When GeMn3 (hexagonal kagome, antiferromagnetic, P63/mmc) is measured, the bulk modulus is 65.9 GPa (single crystal, 300 K, resonant ultrasound spectroscopy). According to DFT (r2SCAN), L12 GeMn3 (Pm-3m) has a volume at 300 K of 14.10 Å³/atom, a density at 300 K of 6.99 g/cm³, a static bulk modulus of 82 GPa, a bulk modulus at 0 K of 79 GPa, a bulk modulus at 300 K of 74 GPa and a heat capacity at constant pressure at 300 K of 98.0 J/(mol K). According to PBEsol+DMFT, Mo2N (P-31m) has an electronic heat capacity coefficient γ of 5.598 mJ/(mol K²). According to r²SCAN, harmonic, Li4MgMnN4 (Pmmn) has a ratio of the lowest phonon gap's upper edge to its lower (1 if there is no gap) by r2SCAN of 1.06, a zero-point energy by r2SCAN of 80.4 meV per atom and a vibrational entropy at 298 K by r2SCAN of 133 J/(mol K). According to DFT (r2SCAN), Ga6MnSm2 (Fm-3m) has a vibrational entropy (50 K) of 32.4 J/(mol K), a vibrational entropy (100 K) of 113.4 J/(mol K), a vibrational entropy (200 K) of 239.4 J/(mol K), a vibrational entropy (298 K) of 323.1 J/(mol K), a vibrational entropy (600 K) of 476.1 J/(mol K) and a vibrational entropy (1000 K) of 590.4 J/(mol K). According to r²SCAN+rVV10, AsS2 (P-1) has an isochoric heat capacity (50 K) of 21.0 J/(mol K), an isochoric heat capacity (100 K) of 41.4 J/(mol K), an isochoric heat capacity (200 K) of 60.6 J/(mol K), an isochoric heat capacity (298 K) of 67.5 J/(mol K), an isochoric heat capacity (600 K) of 72.9 J/(mol K) and an isochoric heat capacity (1000 K) of 74.1 J/(mol K). Experimentally, Ag3Sn (Pmmn) has a linear thermal expansion coefficient of 22.2 10⁻⁶/K (289 to 509 K) and a standard entropy of 187.5 J/(mol K) (298.15 K, solid-state EMF at 327-427 K). According to PET-OMAD-S (machine-learned potential), Ag3Sn (Pm-3m) has a mean linear thermal expansion coefficient at 300 K of 17.87 10⁻⁶/K, a mean Grüneisen parameter at 300 K of 2.619, a heat capacity at constant pressure at 300 K of 101.96 J/(mol K) and an entropy at 298.15 K of 187.04 J/(mol K). At the DFT (r2SCAN) level, AlPdY4Zn2 (R-3m) shows an energy above hull of 16 meV/atom, a cohesive energy of 3.92 eV/atom, a states at Fermi level of 0.56 per eV per atom, an unenhanced Sommerfeld coefficient of 10.64 mJ/(mol K²) and a density of 5.71 g/cm³. According to r²SCAN+rVV10, amorphous Ge35Sb14Se51 (remark: a learned potential made the glass) has a vibrational entropy at 300 K of 4.98 k_B per atom and a zero-point energy of 25.3 meV/atom.